Computed values

Formula, Symmetry, System, Method, Remark, Result, observed
GaCdDy, P-62m, -, DFT-r2SCAN, -, average volume of dysprosium atoms by Bader partitioning 18.5 Å^3; average volume of cadmium atoms by Bader partitioning 22.9 Å^3; average volume of gallium atoms by Bader partitioning 23.9 Å^3, -
"melt-quenched amorphous Te-Se-Ge-Ag (29 at.% Se, 16 at.% Ge and 13 at.% Ag, balance Te)", -, -, r²SCAN+rVV10, a learned potential made the glass; this method failed its lab check; its conductivities tend to be low, vibrational thermal conductivity at 600 K in the Allen–Feldman model 0.146 W/mK, -
Heusler InPd2Mn, -, "(001) in-plane biaxial strain of +3%, no out-of-plane cell relaxation", DFT (LDA), -, total magnetic moment per atom 1.04 Bohr magnetons per atom, -
Ag3Ni, Pm-3m, -, DFT-r2SCAN, -, ρ 10.22 g/cc; average nearest-neighbor distance ⟨dNN⟩ 2.800 Å; cell parameter a 3.960 Å; avg. NN distance at the Ag site (12 neighbors) 2.800 Å, -
lithium niobate-type zinc metagermanate, -, "Li-on-Zn substitution (Li_Zn), under the most favorable growth conditions for the defect", r²SCAN with HSE06 band edges, further charges may be stable, E_form (EF at midgap) 0.81 eV, -
GeSi3C3Sn, R3m, -, PET-OMAD-S (machine-learned potential), without LO-TO splitting, ω_max(Γ) 810 1/cm, -
Al3Ni2Co, P4/mmm, -, DFT-r2SCAN, -, (ρλ)_max (worst transport axis) 14.2 ×10⁻¹⁶ Ω m²; transport spin polarization Pt 36 %, -
C9H12CuN4O6, P-1, -, DFT-HSE06, -, theoretical Eg (direct) 4.04 eV, -
CaFeCoGe2, I-4m2, -, DFT-r2SCAN, -, C11 162 GPa; C12 30.1 GPa; C13 55.9 GPa; C33 149 GPa; C44 59.6 GPa; C66 59.9 GPa, -
chalcostibite copper antimony disulfide, -, -, DFT-PBE, -, formation enthalpy -0.25 eV/atom, "formation enthalpy -126.9 kJ/mol (powder, 298 K, EMF with a Cu+ solid electrolyte)"
Cu3Rb2O4, R-3m, -, r²SCAN+U+rVV10, -, theoretical Eg (direct) 2.20 eV, -
Al3Ta3C, Fd-3m, -, DFT-r2SCAN, -, vibrational free energy at 50 K 52 meV atom⁻¹; vibrational free energy at 100 K 50 meV atom⁻¹; vibrational free energy at 200 K 37 meV atom⁻¹; vibrational free energy at 298 K 16 meV atom⁻¹; vibrational free energy at 600 K -88 meV atom⁻¹; vibrational free energy at 1000 K -282 meV atom⁻¹, -
hexagonal MoC(11-20) on top of monoclinic HfZrO4(10-2) [ferroelectric hafnia (210)], -, -, r²SCAN+rVV10 with HSE06 band edges, this method failed a lab check: a barrier's change between two metals on one substrate, electron injection barrier 1.80 eV; hole injection barrier 3.92 eV, -
orthorhombic BaCu2Se2(100) covered by cubic CaSe(100), -, -, r²SCAN+rVV10, -, work of separation per unit area 0.876 J m-2; shortest nearest-neighbour distance across the interface 2.34 Å; interface dipole barrier -1.10 eV, -
TaAg3Se4, P-43m, -, r²SCAN+rVV10 and r²SCAN, -, dimensionless Fröhlich hole–phonon coupling constant 0.263; h⁺ polaron binding energy 6.2 meV; h⁺ polaron eff. mass 0.74 m_0; effective longitudinal optical phonon frequency 23 meV, -
"tetragonal InGaAs2(100) [zincblende (110)] covered by trigonal SiO2(10-11), lattice match 2", -, -, r²SCAN+rVV10, -, shortest nearest-neighbour distance across the interface 1.81 Å, -
WScSr2O6, P21/c, -, r²SCAN+U, -, distance to the convex hull 0.0 meV atom⁻¹; ρ 6.40 g/cc, -
InFeTeO6, P42nm, -, r²SCAN+U, -, bulk modulus B0 193 GPa, -
CaSr5S6, C2/m, absolute temperature 600 K, r²SCAN+rVV10, -, frequency at which the normalised accumulated lattice thermal conductivity reaches 50% 53 1/cm; frequency at which the normalised accumulated lattice thermal conductivity reaches 90% 121 1/cm, -
In2CdPo4, I-4, -, r²SCAN+rVV10, -, EFG Vzz (Cd) -1.03 ×10²¹ V/m²; Cd quadrupolar asymmetry parameter ηQ 0.00; EFG Vzz (Po) -44.2 ×10²¹ V/m²; Po quadrupolar asymmetry parameter ηQ 0.56, -
AgPd14Rh, Amm2, -, r²SCAN + spin-orbit coupling, -, magnetocrystalline anisotropy energy per unit volume 0.12 MJ/m³; spin part of the magnetisation 0.34 T, -
CuPd2S4, Cmmm, -, DFT-r2SCAN, -, 400–700 nm absorption cross section per volume of a sphere in water in the small-particle limit 21 μm²/μm³; 700–1350 nm absorption cross section per volume of a sphere in water in the small-particle limit 3.7 μm²/μm³, -
LiBa2CuP2, P-6m2, -, PET-MAD-S 1.6+D3(BJ) (machine-learned potential), -, volume per atom 23.7 Å³/atom, -
Ga2Pd4Y2La, C2/m, -, DFT-r2SCAN, -, shear modulus 26.4 GPa; tensile modulus 72.5 GPa; ν 0.37; ρ 7.81 g/cc; bulk modulus B 95.4 GPa; elastic anisotropy (universal index) 0.56, -
melt-quenched amorphous Si30.3Al7.6O42.2N19.9, -, -, DFT-r2SCAN, a learned potential made the glass, formation energy per atom (ΔEf) -2.260 eV/atom, -
Ta2Ni/GaN(0001) contact, -, -, DFT-r2SCAN, -, interfacial energy 0.78 J m-2, -
trigonal Ge2As2Te5(0001) covered by rhombohedral Bi2Se3(0001), -, -, r²SCAN+rVV10, -, work of separation per unit area 0.33 J m-2; shortest nearest-neighbour distance across the interface 3.75 Å, -
ordered Cd0.5Zn0.5Te, P3m1, -, DFT-PBEsol, -, "minimum optical phonon frequency ω_min at the Γ point (imaginary modes negative) 20.22 1/cm; κl,avg (300 K) 3.790 W/mK; lattice thermal conductivity κ⊥ (normal to c) at room temperature 4.060 W/mK; mean κ_lat of the monoisotopic crystal at room temperature 3.860 W/mK", "Cd0.5Zn0.5Te (alloy, F-43m): thermal conductivity 2.473 W/(m K) (295 K, photopyroelectric diffusivity and effusivity)"
Ru3Sr2O10, P1, -, DFT-r2SCAN, -, formation enthalpy -1.68 eV/atom, -
Sr2Ag2SeSF2, P4mm, -, DFT-r2SCAN, -, square of the largest thickness-shear coupling factor k 0.1 %; thin-film piezo coefficient e31f (max.) 0.08 C/m2; maximum energy harvesting figure of merit 0.05 GPa, -
AuGeN, P63mc, -, DFT-r2SCAN, -, total magnetic moment per atom 0.00 Bohr magnetons per atom, -
ordered Na1.5Li0.5SnO3, C2/m, -, DFT-r2SCAN, -, formation enthalpy -1.95 eV/atom, -